Experiment gives Tl2HgSnS4 (I-42m) a density of 6.876 g/cm³ (tetragonal, calculated from X-ray cell). According to r2SCAN+rVV10, Tl2HgSnS4 (space group I-42m) has a density of 6.98 g cm⁻³, an E_hull (compound itself excluded from the hull) of 15 meV atom⁻¹ and an E_coh of 3.09 eV/atom.

At the PET-OMAD-S (machine-learned potential) level, tetragonal yttrium phosphate shows a Voigt–Reuss–Hill shear modulus of 65.41 GPa, an isotropic Young's modulus in the Voigt–Reuss–Hill (VRH) scheme of 170.3 GPa, an elastic stiffness constant C11 of 262.5 GPa, an elastic stiffness constant C12 of 32.74 GPa, an elastic stiffness constant C13 of 94.22 GPa and an elastic stiffness constant C33 of 357.0 GPa.

At the r2SCAN level, NbTiMo2 (space group Fm-3m) shows a min. optical phonon freq. at Γ (imag. as negative) of 175.0 cm⁻¹, a λ of 0.768 and a mean free path of electrons at room temperature of 4.438 nm.

According to r2SCAN+U+rVV10, V2SCl3 (space group C2/c) has a magnetic moment per atom of 0.0 μB/atom.

According to r2SCAN+rVV10, Na2TlSbSe3 (space group P213) has a mean atomic volume of 27 Å³/atom.

At the r2SCAN, from the optical spectrum level, Ca2PdAs (space group Fm-3m) shows an intraband plasma energy ħω_p of 4.18 eV.

According to r2SCAN+rVV10, YHCl (space group R-3m) has a mean atomic volume of 18 Å³/atom.

When unstrained LiGaO2 (Pna21) is measured, the static permittivity is 8.5 (for longitudinal-wave transducer element). At the PBEsol level, α-LiGaO2 (space group R-3m) (+1.2% uniaxial strain along [11-20]) shows a low-frequency dielectric constant of 17.

At the r2SCAN level, ScAcO3 (space group Imma) shows a mean atomic volume of 14 Å³/atom.

At the r2SCAN level, SrTh2N2F4 (space group I4/mmm) shows a density of 7.53 g cm⁻³, an E_hull (compound itself excluded from the hull) of 3 meV atom⁻¹ and an E_coh of 6.48 eV/atom.

At the r2SCAN+rVV10 level, RbYTe2 (space group P63/mmc) shows a magnetic moment per atom of 0.0 μB/atom.

According to r2SCAN, Nb2NH (space group P3m1) has a shear modulus μ of 64 GPa and an elastic modulus of 175 GPa.

At the r2SCAN level, Ti3In (space group Pm-3m) shows a largest site-resolved magnetic moment of 1.25 Bohr magnetons, a magnetic polarization J of 0.72 T, a magnitude of the spin polarisation of the Fermi-level density of states of 27 % and an energy by which FM order is favored over the best competing order of 23 meV per magnetic atom.

According to PBEsol, B2NP (space group I-42d) has a min. optical phonon freq. at Γ (imag. as negative) of 391.4 cm⁻¹, a mean high-frequency relative permittivity of 7.864, an orientationally averaged refractive index in the long-wavelength limit of 2.804 and a birefringence Δn (ne − no) of -0.007.

Experiment gives unstrained Li2O (antifluorite, Fm-3m) a highest zone-centre phonon of 520 cm⁻¹ (powder, Raman spectroscopy). At the PBE level, antifluorite lithium oxide (shear strain of +2.25% between the [001] and [110] directions) (remark: without LO-TO splitting) shows a highest phonon wavenumber at q = 0 (without LO–TO splitting) of 527 cm⁻¹.

According to HSE06, Mn2VF6 (space group P-31m) has a calculated bandgap of 2.9 eV.